DFT results

crystal & space group & system & theory & remark & result & experimental value \\
\hline
double perovskite strontium copper tungstate & - & - & HSE06 hybrid DFT & - & computed minimum direct band gap 3.74 eV; density ρ 6.94 g/cm³ & - \\
Li5Ru4Rh6Si5 & I4/mmm & - & r2SCAN meta-GGA & - & atomic volume 11.9 Å3/atom & - \\
ZnTe, doped with 10^15.4 cm⁻³ Na and 10^16 cm⁻³ Cl, grown at 475 °C with anion share 0.45 & - & - & r²SCAN & - & log10 of the hole concentration in cm⁻³ 16.45; acceptor level EA 0.0447 eV; base-10 logarithm of the compensating charge per cubic centimeter 15.87; dopant chemical potential relative to saturation 0.317 eV & - \\
CuS2 & P-421m & - & DFT (PBE) & - & magnetic moment per atom 0.00 Bohr magnetons per atom & - \\
AsSbSTe2 & R3m & sheet, 1 layer & PBE+D3(BJ) & - & cleavage energy Ecl 0.45 J m⁻² & - \\
YNi5 & P6/mmm & - & DFT (PBE) & - & shear modulus 73 GPa; modulus of elasticity 188 GPa & - \\
CuAu-ordered GaP0.5As0.5 & - & +2.25% isotropic strain within the (001) plane & DFT (PBEsol) & - & elastic modulus C33 105.5 GPa; elastic modulus C44 59.78 GPa; total energy per atom referenced to zero strain 7.570 meV per atom; average in-plane stress (tensile positive) 2.613 GPa; isotropic Poisson ratio (VRH) 0.226; longitudinal wave velocity of the polycrystalline aggregate 5.298 km/s & - \\
BiAsO4 & I41/amd & - & r2SCAN meta-GGA & - & magnetic moment per atom 0.00 Bohr magnetons per atom & - \\
potassium manganese oxide (KMnO2) & Pna21, no. 33 & - & r²SCAN+U & - & density ρ 3.44 g/cm³ & - \\
YMg & Pm-3m & - & PET-OMAD, quasi-harmonic to first order, on a structure that the potential relaxed and DFT didn't & - & coefficient of linear thermal expansion parallel to c at 300 K (machine learning force field) 15.9 10⁻⁶/K & - \\
NiMnAl2O6 & R3 & - & r²SCAN+U & - & atomic volume 9.0 Å3/atom & - \\
gallium aluminum oxide (GaAlO3) & R3m, no. 160 & - & DFT-LDA & doubtful: it relaxed to a cell whose proportions differ from the given one's by over 8% & atomic volume 9.6 Å3/atom & - \\
rubidium yttrium telluride (RbYTe2) & R-3m, no. 166 & - & DFT (PBEsol) & - & elastic modulus C13 19.21 GPa; elastic modulus C33 51.10 GPa; elastic modulus C44 20.41 GPa; isotropic Poisson ratio (VRH) 0.252; longitudinal wave velocity of the polycrystalline aggregate 3.291 km/s; transverse acoustic velocity vT in polycrystalline form 1.895 km/s & - \\
PtNiSi & P3m1 & (11-20) surface, 3.9 Å film & PET-OMat-S (machine-learned potential) & - & surface energy 1.61 J m⁻² & - \\
Ti-Ta-W compound TiTaW2 & P4/mmm, no. 123 & - & DFT (PBE) & - & atomic volume 16.6 Å3/atom & - \\
titanium tantalum silicide (TiTaSi2) & P4/mmm, no. 123 & - & MACE-MPA-0 (machine-learned potential) & - & atomic volume 14.8 Å3/atom & - \\
lead titanium selenide (PbTiSe3) & P4mm, no. 99 & - & r2SCAN meta-GGA & - & E_form -0.88 eV/atom & - \\
beryllium gallium telluride (BeGa2Te4) & I-4, no. 82 & - & DD-r²SCANH with spin-orbit coupling & - & difference between the lowest direct and fundamental band gaps (E_dir − Eg) in DD-r2SCANH 0.31 eV & - \\
CdHgSSe & P3m1, no. 156 & - & DFT (PBEsol) & - & density ρ 6.549 g/cm³; ⟨dNN⟩ 2.571 Å; cell length a 4.234 Å; lattice constant c 6.925 Å; average of the 4 shortest interatomic distances from the Hg site 2.613 Å & - \\
rubidium chromium oxide (Rb2CrO3) & C2/c, no. 15 & double counting: following, kelvin: 600 & PBEsol+DMFT at 600 K, paramagnetic & - & paramagnetic bandgap Eg calculated with DMFT 1.1 eV; largest long-lived local moment of the paramagnet along a single axis from dynamical mean-field theory 2.0 μB; largest DMFT instantaneous on-site magnetic moment (z component) 2.32 μB & - \\
HfTi4Ta & P6/mmm & - & PET-OMAD, Reuss's bound at 300 K (on a structure that the potential relaxed and DFT didn't) & - & MLIP-predicted bulk modulus (Reuss average) at 300 K 113 GPa & - \\
B1 cadmium oxide & - & under 4 GPa pressure & r2SCAN meta-GGA & - & atomic volume 12.7 Å3/atom & CdO (Fm-3m) at ambient pressure: volume 12.94 Å³/atom (diffraction) \\
magnesium oxide & - & under 1.5 GPa pressure & r²SCAN+D4 & - & atomic volume 9.1 Å3/atom & MgO (Fm-3m) at ambient pressure: volume 9.34 Å³/atom (296 K, diffraction) \\
Ba2Sr5I12 & P-3m1 & - & r2SCAN meta-GGA & - & E_form -1.83 eV/atom & - \\
GeSnC2 & P-4m2 & - & PET-MAD-S 1.6+D3(BJ) (machine-learned potential) & - & atomic volume 13.8 Å3/atom & - \\
Cr2S2BrCl & Pmm2, no. 25 & - & r²SCAN+rVV10 fit to orders & - & magnon bandwidth W from a fit to the energies of magnetic configurations 80 meV; Curie-Weiss temperature from energy mapping 323 K; spin wave stiffness coefficient from exchange constants fitted to spin configurations 49 meV Å² & - \\
mercury hafnium selenide (HgHfSe2) & P-3m1, no. 164 & - & HSE06 hybrid DFT & - & computed minimum direct band gap 0.95 eV & - \\
sodium tin oxide (Na6SnO5) & I4mm, no. 107 & - & a calculation of effective masses (r²SCAN on HSE06's structure, without spin-orbit coupling) & - & r2SCAN-calculated average mh* 4.26 m₀; electron DOS mass 0.36 m₀; smallest principal value of the conduction-band effective mass tensor 0.36 m₀; heaviest principal electron mass 0.37 m₀; energy of the next band above the CBM at the same k-point, relative to the CBM 4.04 eV; hole DOS mass 4.11 m₀ & - \\
vanadium chromium osmium silicide (V3Cr2OsSi2) & Pmm2, no. 25 & - & r2SCAN meta-GGA & - & magnetic moment per atom 0.00 Bohr magnetons per atom & - \\
SnGeSi6O16 & C2, no. 5 & - & SevenNet-0 (machine-learned potential) & - & atomic volume 16.0 Å3/atom & - \\
Nb5GaSb2 & I4/mcm & - & a learned potential, quasi-harmonic to first order, on a structure that the potential relaxed and DFT didn't & - & coefficient of linear thermal expansion parallel to c at 300 K (machine learning force field) 11.2 10⁻⁶/K & - \\
CsHgSbSe3 & Cc, no. 9 & - & r²SCAN+rVV10 & - & E_form -0.64 eV/atom & - \\